## Ca2 La1 Se3 (Immm)
r²SCAN+rVV10 results
ε_2 at 3 eV excluding the intraband (Drude) term: 0.46
ε_2 at 5 eV excluding the intraband (Drude) term: 7.1

## Sr4PdO6 (R-3c)
r²SCAN results
remark: without LO-TO splitting
highest-frequency Γ mode without LO–TO splitting: 533 cm⁻¹

## α-quartz SiO₂ (P3₂21), complex formed by silicon-site germanium and silicon-site tin
r²SCAN results
remark: the host may rearrange around Ge_Si–Sn_Si(-2); a lower state of Ge_Si–Sn_Si(-2) may be missing
charge-state transition level (1-/2-) referenced to the VBM: 5.53 eV

## Hf1 O4 Si1 (I4₁/amd), temperature: 300
r²SCAN results
κ_L along c at 300 K (r2SCAN-BTE): 22.20 W/m·K
expt.: thermal conductivity 13.3 W/(m K) (polycrystal, 97.6% dense, 303 K, laser flash and hot disk)

## C₁₈H₁₆N₂O₄ (P-1)
HSE06+D3 results
lattice constant a: 5.730 Å
lattice constant b: 7.944 Å
cell length c: 8.786 Å
density: 1.414 g/cm3
average nearest-neighbor distance: 1.121 Å
expt.: a = 5.741, b = 8.219, c = 8.838 Å (single crystal, 293 K, single-crystal X-ray diffraction, on the paper's own axes)

## Cs1 H9 Na1 Re1 (Pnma)
HSE06 results
calculated E_gap: 6.25 eV

## Ag6SeF5 (C2/m)
r²SCAN results
d_NN(Ag–F): 2.27 Å
d_NN(Ag–Se): 2.56 Å

## ordered AgInTe₁.₅S₀.₅ (C2), (110) surface, top layer S, then In, from the bulk band edges
HSE06 results
surface EA: 4.75 eV

## Ac2 Na3 Pr1 Te6 (C2/m)
r²SCAN+rVV10 results
mean atomic volume: 35.3 Å³ per atom

## C9 Fe5 Lu9 (P2₁/m)
r²SCAN results
mean atomic volume: 14.3 Å³ per atom

## Ba3 Ga2 O6 (I4/mmm), oxygen-site vacancy, 8g (0, 0.5, 0.09)
HSE06 results
remark: further charges may be stable; The perfect crystal gains by a distortion that a defect or a carrier set off in another calculation, so it is probably unstable at 0 K, and these numbers are for the undistorted form
charge-state transition level (2+/1+) referenced to the VBM: 2.35 eV
charge-state transition level (2+/1+) under the CBM: 0.07 eV
charge-state transition level (1+/0) referenced to the VBM: 2.40 eV
charge-state transition level (1+/0) under the CBM: 0.02 eV

## Er1 Ni1 Sb2 (P4/nmm)
r²SCAN results
density: 8.97 g/cm3
decomposition energy ΔE_d (compound minus competing phases): 75 meV atom⁻¹
total density of states (TDOS) at E_F: 0.53 per eV per atom

## In5 La3 (Cmcm)
AM05 results
remark: doubtful: it includes the strain energy of another functional's geometry
E_f: -0.55 eV/atom

## Co1 Fe1 Y1 (Imma)
r²SCAN results
mean atomic volume: 16.1 Å³ per atom

## K1 S4 Si1 Y1 (P2₁), hole-type charge carriers
HSE06 with spin–orbit coupling results
S (300 K, doping 1e+18 cm⁻³): 662 μV/K
S (300 K, doping 1e+19 cm⁻³): 464 μV/K
S (300 K, doping 1e+20 cm⁻³): 268 μV/K
S (300 K, doping 1e+21 cm⁻³): 85 μV/K

## Hf2 Nb1 S10 Zr2 (P-3m1), neutral zirconium-site vacancy, simulation box of 45 atoms
LDA results
remark: doubtful: the cells may differ in a second way, such as a distortion that only some of them made, so their differences needn't come from the stated change
density of electronic states g(E) within roughly 0.4 eV on either side of the Fermi level: 0.158 states/eV per atom